compound	cell volume (measured) [Å³]
C10H14N3O8P (P-1, Z = 2, 298 K, diffraction)	741
(PbO)3(H2O) (tetragonal, P-421c, 36 atoms per cell, X-ray powder diffraction)	597.3
Th (alpha, fcc, Cu type, Fm-3m, 4 atoms per cell, 298 K, van Arkel-de Boer metal)	131.5
Co (ε (β-Mn type), P4132, 20 atoms per cell)	226.6
Ag (fcc, Fm-3m, 4 atoms per cell, 300 K, derived from recommended density)	68.42
Ta6Si7Ni16 (Fm-3m, 116 atoms per cell, powder X-ray diffraction)	1411
Sr2CuB2O6 (Pnma, 88 atoms per cell, diffraction)	1116
K4BeAs2 (R-3m, hexagonal axes, 21 atoms per cell, diffraction)	721
Mo (body-centred cubic, Im-3m, 2 atoms per cell)	31.17
LiAuF6 (R-3, hexagonal axes, 24 atoms per cell, 299 K, synchrotron powder XRD)	297.4
GeO2 (α-quartz type, P3221, 9 atoms per cell)	121.5
Cu12Sb4S13 (I-43m, 58 atoms per cell, 295 K, diffraction)	1102